DFT results

OsO2 (P42/mnm) (at 5 GPa) was studied in GGA-PBEsol, where its D(E) averaged from about 0.2 eV below to about 0.2 eV above EF equals 0.456 states/eV per atom, its Drude plasma energy ħω_p averaged over directions equals 3.519 eV, its Drude ħω_p (ab-plane component) equals 3.565 eV, its c-axis Drude plasma frequency equals 3.424 eV, its directionally averaged resistivity–mean free path product equals 15.09 10⁻¹⁶ Ω m² and its ρ0λ within the basal plane equals 14.71 10⁻¹⁶ Ω m².

Within r2SCAN+rVV10, β-potassium bismuth sulfide is found to have a calculated band-gap energy of 1.79 eV. In experiments on KBiS2 (R-3m), the band gap is 1.55 eV (powder, diffuse reflectance).

Within HSE, CaCd(OH)4 (Pm, #6) is found to have a calculated smallest valence-to-conduction band separation at the same k-point of 4.66 eV.

BaMo3N6 (P6_322, #182) was studied in r²SCAN, where its calculated band-gap energy equals 0.00 eV.